According to optB88-vdW, L12 ZnPt3 (remark: doubtful) has an electronic density of states near the Fermi level (within about 0.2 eV) of 0.988 states/eV per atom and a mean magnitude of the group velocity on the Fermi surface of 3.787 10⁵ m/s.
At the PBEsol level, scheelite CaWO4 shows an E_form of -2.7 eV/atom. Measurements on CaWO4 (I41/a) find a formation enthalpy of -1645.2 kJ/mol (scheelite, 298 K).
At the PBE level, CaCuN in I4/mmm shows an E_form of -0.5 eV/atom.
According to HSE06, NaAuF4 in P4/mbm has a computed electronic band gap of 4.2 eV.
According to PET-OMAD-S (machine-learned potential), HfScN2 in P4/mmm has an arithmetic mean of the Voigt and Reuss shear moduli of 176.4 GPa, a Young's modulus (Voigt–Reuss–Hill average) of 420.0 GPa, a largest normal-mode wavenumber at the simulation cell's Brillouin-zone center of 531.5 1/cm, an enthalpy of mixing ΔH_mix from the Fm-3m end members HfN and ScN of -79.20 meV atom⁻¹, a ν (Hill average) of 0.190 and an aggregate compressional wave velocity VP of 7.029 km/s.
At the PBE level, Hf3Ga9Ge2 in P4/mmm shows a mass per unit volume of 8.65 g cm⁻³, a formation energy with respect to competing phases of 68 meV atom⁻¹, an atomisation energy per atom of 3.85 eV/atom and an electronic density of states at the Fermi level N(EF) of 0.35 per eV per atom.
According to r2SCAN+rVV10, MnNi2BeP in P4/nmm has an E_form of -0.5 eV/atom.
According to HSEsol, La4OsBrCl3 in P-1 has a net magnetization of 0.0 μB per atom.
At the PBE level, WRu4Ir in Amm2 shows an electronic density of states near the Fermi level (within about 0.2 eV) of 0.826 states/eV per atom.
According to PBEsol with the coupling to phonons, Ac4Bi3Po in I4/mmm has a Sommerfeld coefficient of 6.74 mJ/(mol K²).
At the PBEsol+DMFT at 600 K with J = 0.2 eV and a fixed double counting level, NiZr4S8 in C2/m (j: 0.2, double counting: fixed, kelvin: 600) shows a magnetic-ion share of the DMFT DOS at the gap edge where that share is smaller (0 if gapless or if a wide band sets the gap) of 0.0 %.
According to r²SCAN, RbIr2Si2 in I4/mmm has a volume of 22 Å³/atom.
At the r2SCAN+rVV10 level, Cr5S3Cl4 in Cm shows a mass per unit volume of 3.66 g cm⁻³, a formation energy with respect to competing phases of 34 meV atom⁻¹, an atomisation energy per atom of 3.91 eV/atom and an electronic density of states at the Fermi level N(EF) of 0.15 per eV per atom.
According to r²SCAN, SiO2 in Cc (at 6 GPa) has a computed minimum direct band gap of 6.745 eV. When SiO2 (P42/mnm) at ambient pressure is measured, the optical gap is 8.75 eV (single crystal, 290 K, optical absorption threshold).
At the PET-OMAD-S (machine-learned potential) level, HgZnS2 in P3m1 shows a volume of 22 Å³/atom.
At the r2SCAN+D4 level, LiAu2PS4 in I222 (remark: without LO-TO splitting) shows a highest phonon wavenumber at q = 0 (without LO–TO splitting) of 536 1/cm.
At the PBE level, TaAgCuAl in P4mm shows an electronic density of states near the Fermi level (within about 0.2 eV) of 0.308 states/eV per atom and a mean magnitude of the group velocity on the Fermi surface of 6.184 10⁵ m/s.
According to r2SCAN+U, TlBa2FeO5 in P4/mmm has a mass per unit volume of 7.33 g cm⁻³ and a formation energy with respect to competing phases of 70 meV atom⁻¹.
According to r²SCAN, LaFeMoO6 in P21/m has a mass per unit volume of 5.48 g cm⁻³, a formation energy with respect to competing phases of 58 meV atom⁻¹ and an atomisation energy per atom of 5.98 eV/atom.
According to HSE06@PBE, cristobalite-like BPO4 ((110) plane strained biaxially by +1%) has a computed electronic band gap of 9.5 eV.
According to r²SCAN, YSb2O4Cl in P4/mmm has a net magnetization of 0.0 μB per atom.
At the isotropic Eliashberg theory in r2SCAN level, Rh2BiAs in Pmn21 shows a r2SCAN superconducting transition temperature from isotropic Eliashberg theory of 1.3 K.
At the PBEsol level, TiCoNi2Al2 in Amm2 (under 8 GPa pressure) shows a computed electronic band gap of 0.0 eV.
At the r2SCAN+rVV10 level, BaAg2Sb2 in I4/mmm shows an E_form of -0.6 eV/atom.
At the WC level, HgZn2S3 in P3m1 shows a hole conductivity effective mass (directional harmonic mean) of 0.284 m_0.
At the r2SCAN+rVV10, averaged at 300 K level, CsIO3 in I-43m shows an avg. mh* of 0.62 m_0.
At the r²SCAN level, K2TiTeO6 in Fm-3m shows a DOS effective mass of electrons mde of 0.92 m_0, an electron effective mass in the lightest direction of 0.45 m_0, an effective electron mass mn* in the direction of largest mass of 0.45 m_0, an interband spacing to the next-higher band at the electron band edge of 0.93 eV, a hole DOS mass of 7.03 m_0 and a mh* along the lightest direction of 1.86 m_0.
At the r2SCAN+U level, BaMgSi2O6 in P4/mmm shows a computed smallest direct band-gap energy Eg,dir of 4.49 eV.
At the r²SCAN level, Mg3Ti4Mo2N9 in I41/a shows an E_form of -1.4 eV/atom.
At the r²SCAN level, MgBeAs in P4/nmm shows a mass per unit volume of 3.44 g cm⁻³, a formation energy with respect to competing phases of 374 meV atom⁻¹, an atomisation energy per atom of 2.93 eV/atom and an electronic density of states at the Fermi level N(EF) of 0.21 per eV per atom.
At the LDA level, rock-salt NaBr ((110) plane strained biaxially by -0.5%) shows a volume of 24 Å³/atom. Experiment gives unstrained NaBr (Fm-3m) a volume of 26.65 Å³/atom (305 K, diffraction).
According to r²SCAN, Au3In in Pmmn has an elastic shear modulus of 19 GPa and an elastic modulus (E) of 53 GPa.